Computed values

With HSE06 hybrid DFT, we obtain for ULi4O5 in I4/m, no. 87 a calculated energy gap of 4.03 eV. With r²SCAN+rVV10, we obtain for SrLu2Se4 in Pnma a calculated energy gap of 1.72 eV. Calculations on CsNaAs2 in P212121 with r2SCAN meta-GGA yield a calculated energy gap of 0.29 eV. Calculations on LiNa2Br3 in P-3m1, no. 164 with r2SCAN meta-GGA yield a calculated energy gap of 5.17 eV. With GGA-PBE, we obtain for palladium(II) fluoride (PdF2) in I4_1/amd, no. 141 a calculated energy gap of 0.00 eV. With HSE06 hybrid DFT, we obtain for RhPS4 in C2/m, no. 12 a calculated energy gap of 1.99 eV. With HSE06 hybrid DFT, we obtain for CsKO in F-43m a calculated energy gap of 2.95 eV. When ZnTe (F-43m) is measured, the band gap is 2.39 eV (2 K). With GGA-PBEsol, we obtain for zinc telluride (ZnTe) in R3m, no. 160 a calculated energy gap of 1.26 eV.